DFT results

## InScO3 (P63/mmc)
LDA results
shear modulus (Hill average): 64.66 GPa
Young's modulus (Hill average): 173.3 GPa
elastic constant C11: 287.0 GPa
elastic constant C12: 188.1 GPa
elastic constant C13: 103.5 GPa

## MnVRh2 (P4/mmm), 1 + 1 superlattice
MACE-MPA-0 (machine-learned potential) results
remark: not the ground state
shear modulus (Hill average): 61.54 GPa
Young's modulus (Hill average): 163.7 GPa
elastic constant C11: 259.6 GPa
elastic constant C12: 49.99 GPa
elastic constant C13: 158.1 GPa
elastic constant C33: 239.2 GPa

## Cu2Br3Cl (Pm)
r²SCAN+D3(BJ) results
remark: doubtful
shear modulus (Hill average): 11.22 GPa
Young's modulus (Hill average): 28.30 GPa
Poisson's ratio (Hill average): 0.261
longitudinal speed of sound in a polycrystal: 2.757 km/s
transverse speed of sound in a polycrystal: 1.567 km/s
elastic Debye temperature: 178.9 K

## SrPd2Al (Pmmn)
PET-MAD-S 1.6 (machine-learned potential) results
shear modulus (Hill average): 23.15 GPa
Young's modulus (Hill average): 61.05 GPa
Poisson's ratio (Hill average): 0.318
longitudinal speed of sound in a polycrystal: 3.758 km/s
transverse speed of sound in a polycrystal: 1.940 km/s
elastic Debye temperature: 230.4 K

## InLuGe2O7 (C2/m)
MACE-MPA-0 (machine-learned potential) results
shear modulus (Hill average): 46.02 GPa
Young's modulus (Hill average): 122.9 GPa
Poisson's ratio (Hill average): 0.336
longitudinal speed of sound in a polycrystal: 5.528 km/s
transverse speed of sound in a polycrystal: 2.750 km/s
elastic Debye temperature: 385.2 K

## HfPd8 (I4/mmm)
MACE-MPA-0 (machine-learned potential) results
shear modulus (Hill average): 54.81 GPa
Young's modulus (Hill average): 147.3 GPa
elastic constant C11: 248.7 GPa
elastic constant C12: 90.23 GPa
elastic constant C13: 135.9 GPa
elastic constant C33: 194.8 GPa

## Nb2FeNiSn2 (I-42d)
PET-OMat-S (machine-learned potential) results
shear modulus (Hill average): 72.71 GPa
Young's modulus (Hill average): 187.2 GPa
elastic constant C11: 271.9 GPa
elastic constant C12: 84.47 GPa
elastic constant C13: 83.32 GPa
elastic constant C33: 277.1 GPa

## Cu2SiS3 (Imm2)
GGA-PBEsol results
shear modulus (Hill average): 37.31 GPa
Young's modulus (Hill average): 98.85 GPa
Poisson's ratio (Hill average): 0.325
longitudinal speed of sound in a polycrystal: 5.941 km/s
transverse speed of sound in a polycrystal: 3.026 km/s

## InOBr (Pmmn), on the lattice of TlOBr
rev-vdW-DF2 results
shear modulus (Hill average): 16.24 GPa
Young's modulus (Hill average): 38.58 GPa
Poisson's ratio (Hill average): 0.188

## ordered MgSn2Se2.5Te0.5 (P3m1)
MACE-MPA-0 (machine-learned potential) results
shear modulus (Hill average): 19.88 GPa
Young's modulus (Hill average): 52.09 GPa
elastic constant C11: 68.59 GPa
elastic constant C12: 30.67 GPa
elastic constant C13: 35.71 GPa
elastic constant C33: 70.80 GPa

## SiO2 (Ama2)
r²SCAN results
shear modulus (Hill average): 31.42 GPa
Young's modulus (Hill average): 66.99 GPa
Poisson's ratio (Hill average): 0.066
longitudinal speed of sound in a polycrystal: 5.566 km/s
transverse speed of sound in a polycrystal: 3.793 km/s
observed: SiO2 (amorphous): Young's modulus 70 GPa (293 K), longitudinal speed of sound 5950 m/s, or 5.95 km/s (approximate, in silica optical fiber); SiO2 (amorphous, silica glass): shear modulus 31.2 GPa; SiO2 (amorphous, vitreous silica): transverse speed of sound 3750 m/s (ultrasonics); SiO2 (amorphous, vitreous): Poisson's ratio 0.17 (298 K)

## Sr2PdH4 (I4/mmm)
SevenNet-l3i5+D3(BJ) (machine-learned potential) results
shear modulus (Hill average): 18.73 GPa
Young's modulus (Hill average): 47.58 GPa
elastic constant C11: 63.08 GPa
elastic constant C12: 20.09 GPa
elastic constant C13: 22.30 GPa
elastic constant C33: 55.25 GPa

## CsTlIn2ICl3 (P1), P1 ordering, 45% unlike pairs
GGA-PBEsol results
shear modulus (Hill average): 5.01 GPa
Young's modulus (Hill average): 12.99 GPa
highest zone-centre vibration of the computed cell: 175.6 cm⁻¹
energy relative to the Pm order: -25.66 meV/atom
Poisson's ratio (Hill average): 0.297
longitudinal speed of sound in a polycrystal: 1.893 km/s

## YHf2N3 (P-3m1)
SevenNet-0 (machine-learned potential) results
shear modulus (Hill average): 97.43 GPa
Young's modulus (Hill average): 253.4 GPa
elastic constant C11: 342.6 GPa
elastic constant C12: 147.0 GPa
elastic constant C13: 153.3 GPa
elastic constant C33: 313.0 GPa

## In6N2P3As (P3m1)
HSE results
shear modulus (Hill average): 33.24 GPa
Young's modulus (Hill average): 87.31 GPa
elastic constant C11: 119.0 GPa
elastic constant C12: 57.28 GPa
elastic constant C13: 48.90 GPa
elastic constant C33: 156.2 GPa

## CaMnCl6 (R-3)
r²SCAN results
shear modulus (Hill average): 14.65 GPa
Young's modulus (Hill average): 37.12 GPa
elastic constant C11: 43.71 GPa
elastic constant C12: 11.24 GPa
elastic constant C13: 20.34 GPa
elastic constant C33: 51.19 GPa

## zinc sulfide (ZnS) (P42/mnm)
PET-OMat-S (machine-learned potential) results
shear modulus (Hill average): 28.19 GPa
Young's modulus (Hill average): 73.77 GPa
elastic constant C11: 102.1 GPa
elastic constant C12: 36.44 GPa
elastic constant C13: 43.85 GPa
elastic constant C33: 131.0 GPa
observed: ZnS (F-43m): shear modulus 30.9 GPa (isotropic average of measured elastic constants); ZnS (phase not stated): Young's modulus 74 GPa (CVD)

## VRuCo2 (P4/mmm)
PET-OMat-S (machine-learned potential) results
shear modulus (Hill average): 136.7 GPa
Young's modulus (Hill average): 343.7 GPa
elastic constant C11: 344.0 GPa
elastic constant C12: 198.4 GPa
elastic constant C13: 168.0 GPa
elastic constant C33: 363.3 GPa

## TaMn4Rh (F-43m)
PET-OMat-S (machine-learned potential) results
shear modulus (Hill average): 99.22 GPa
Young's modulus (Hill average): 260.7 GPa
elastic constant C11: 357.6 GPa
elastic constant C12: 170.8 GPa
elastic constant C44: 103.3 GPa
Poisson's ratio (Hill average): 0.314

## CdSc2O4 (Fd-3m)
GGA-PBEsol results
shear modulus (Hill average): 57.71 GPa
Young's modulus (Hill average): 153.8 GPa
elastic constant C11: 203.6 GPa
elastic constant C12: 128.2 GPa
elastic constant C44: 76.78 GPa
highest zone-centre vibration of the computed cell: 624.9 cm⁻¹

## Ti2WSi2 (P4/mbm)
SevenNet-0 (machine-learned potential) results
shear modulus (Hill average): 61.45 GPa
Young's modulus (Hill average): 164.7 GPa
elastic constant C11: 274.7 GPa
elastic constant C12: 159.5 GPa
elastic constant C13: 140.6 GPa
elastic constant C33: 177.1 GPa

## Lu3CoO (R-3c)
PET-OMat-S (machine-learned potential) results
shear modulus (Hill average): 57.54 GPa
Young's modulus (Hill average): 142.7 GPa
elastic constant C11: 161.6 GPa
elastic constant C12: 70.16 GPa
elastic constant C13: 42.75 GPa
elastic constant C33: 188.3 GPa

## Ti3Co4Zn (R-3m)
MACE-MPA-0 (machine-learned potential) results
shear modulus (Hill average): 63.59 GPa
Young's modulus (Hill average): 170.2 GPa
elastic constant C11: 276.8 GPa
elastic constant C12: 130.8 GPa
elastic constant C13: 116.7 GPa
elastic constant C33: 293.6 GPa

## ordered TlHf0.5Zr0.5S2Cl (Pm)
PET-OMat-S (machine-learned potential) results
shear modulus (Hill average): 10.78 GPa
Young's modulus (Hill average): 28.48 GPa
highest zone-centre vibration of the computed cell: 320.3 cm⁻¹
energy of mixing from TlHfS2Cl and TlZrS2Cl in the P21/m structure: 0.087 meV/atom
Poisson's ratio (Hill average): 0.321
longitudinal speed of sound in a polycrystal: 2.775 km/s

## ordered Hg0.25Zn0.75S0.25Se0.75 (P3m1)
Stillinger-Weber (force field) results
shear modulus (Hill average): 26.31 GPa
Young's modulus (Hill average): 69.71 GPa
elastic constant C11: 98.95 GPa
elastic constant C12: 48.63 GPa
elastic constant C13: 47.10 GPa
elastic constant C33: 114.2 GPa

## IrNi5PtAg (I212121)
PET-OMat-S (machine-learned potential) results
shear modulus (Hill average): 72.25 GPa
Young's modulus (Hill average): 192.5 GPa
highest zone-centre vibration of the computed cell: 256.8 cm⁻¹
energy of mixing from IrNi6Ag and IrPt6Ag in the P4/mmm structure: -16.05 meV/atom
Poisson's ratio (Hill average): 0.332
longitudinal speed of sound in a polycrystal: 4.744 km/s

## Fe4Al3Ge (P4/mmm)
PET-OMat-S (machine-learned potential) results
shear modulus (Hill average): 86.24 GPa
Young's modulus (Hill average): 220.6 GPa
elastic constant C11: 240.8 GPa
elastic constant C12: 128.9 GPa
elastic constant C13: 128.4 GPa
elastic constant C33: 244.1 GPa

## ZrNi2Si5 (I4/mmm)
MACE-MPA-0 (machine-learned potential) results
shear modulus (Hill average): 41.27 GPa
Young's modulus (Hill average): 110.2 GPa
elastic constant C11: 223.1 GPa
elastic constant C12: 141.1 GPa
elastic constant C13: 74.26 GPa
elastic constant C33: 104.7 GPa

## ordered Zn0.5Cd0.5Al1.5Ga0.5O4 (P-1)
MACE-MPA-0 (machine-learned potential) results
shear modulus (Hill average): 80.20 GPa
Young's modulus (Hill average): 209.9 GPa
highest zone-centre vibration of the computed cell: 696.8 cm⁻¹
energy of mixing from ZnCdGa4O8 and ZnCdAl4O8 in the C2/m structure: 6.480 meV/atom
Poisson's ratio (Hill average): 0.308
longitudinal speed of sound in a polycrystal: 7.533 km/s

## ordered Ba1.5Sr0.5WO3F4 (P1)
PET-OMat-S (machine-learned potential) results
shear modulus (Hill average): 24.22 GPa
Young's modulus (Hill average): 63.14 GPa
Poisson's ratio (Hill average): 0.303
longitudinal speed of sound in a polycrystal: 3.870 km/s
transverse speed of sound in a polycrystal: 2.056 km/s
elastic Debye temperature: 270.5 K

## Sc2Cu2Al (Immm)
PET-OMat-S (machine-learned potential) results
shear modulus (Hill average): 32.25 GPa
Young's modulus (Hill average): 86.49 GPa
Poisson's ratio (Hill average): 0.341
longitudinal speed of sound in a polycrystal: 5.336 km/s
transverse speed of sound in a polycrystal: 2.623 km/s
elastic Debye temperature: 339.1 K

## magnesium chromate (MgCrO4) (Cmcm)
r²SCAN results
shear modulus (Hill average): 48.08 GPa
Young's modulus (Hill average): 118.3 GPa
Poisson's ratio (Hill average): 0.230
longitudinal speed of sound in a polycrystal: 6.528 km/s
transverse speed of sound in a polycrystal: 3.865 km/s